Computed values

With DFT (r2SCAN), we obtain for Rh3Sb (Pm-3m) a density of 11.81 g/cm³, a cohesive energy of 4.99 eV/atom and a states at Fermi level of 0.383 per eV per atom.
With SevenNet-l3i5 (machine-learned potential), we obtain for Ru5Pt (R32) a lowest optical phonon at the zone centre (negative if imaginary) of 85.28 cm⁻¹.
With PET-OMAD-S (machine-learned potential), we obtain for cubic TaKO₃ (at 6 GPa) a shear modulus (Hill average) of 127.6 GPa, a Young's modulus (Hill average) of 320.4 GPa, an elastic constant C11 of 485.2 GPa, an elastic constant C12 of 84.83 GPa, an elastic constant C44 of 93.63 GPa and a Poisson's ratio (Hill average) of 0.255. Experimentally, TaKO3 (Pm-3m) at ambient pressure has a shear modulus of 124 GPa, a Young's modulus of 316 GPa, a C44 of 109 GPa (at room temperature) and a Poisson's ratio of 0.27. Experimentally, TaKO3 (cubic perovskite, Pm-3m) at ambient pressure has a C11 of 434.4 GPa (single crystal, Brillouin scattering). Experimentally, TaKO3 (cubic, Pm-3m) at ambient pressure has a C12 of 103 GPa (single crystal, 298 K).
Calculations on NiMn2GeO6 (R-3) with r2SCAN+rVV10 yield a computed band gap of 1.03 eV.
Calculations on Li₂BO₂ (#12) with hybrid DFT (HSE06) yield a computed least direct gap of 4.07 eV, a density of 1.89 g/cm³ and an energy above competing phases of 77 meV/atom.
Calculations on PbEuTe₂ (#166) with PET-OMat-S (machine-learned potential) yield an elastic constant C44 of 31.18 GPa, a Poisson's ratio (Hill average) of 0.275, a longitudinal speed of sound in a polycrystal of 2.956 km/s, a transverse speed of sound in a polycrystal of 1.647 km/s and an elastic Debye temperature of 165.7 K.
With DFT-PBEsol, we obtain for AuCu3-type In₃Y a volume of 23.8 Å³/atom. Measurements on it find a volume of 24.33 Å³/atom (diffraction).
With DFT-PBEsol, we obtain for CaO (at 15 GPa) a computed smallest direct gap of 3.800 eV. Experimentally, CaO (NaCl type, Fm-3m) at ambient pressure has a smallest direct gap of 6.88 eV (single crystal, 2 K, direct gap at X point).
With DFT (r2SCAN), we obtain for Fe₂Si (#63) a density of 6.71 g/cm³, a cohesive energy of 4.80 eV/atom and a states at Fermi level of 0.63 per eV per atom. When Fe2Si (phase not stated) is measured, the density is 7 g/cm³.
Calculations on Ti₂YLaO₆ (#11) with DFT (r2SCAN) yield a volume of 12.0 Å³/atom.
Calculations on ReCl₅ (#20) with r2SCAN+rVV10 yield a density of 4.25 g/cm³, an energy above competing phases of 19 meV/atom and a cohesive energy of 3.26 eV/atom. In the lab, ReCl5 (P21/c) shows a density of 3.98 g/cm³.
With DFT (r2SCAN), we obtain for MgBe3O4 (P63mc) a volume of 8.0 Å³/atom.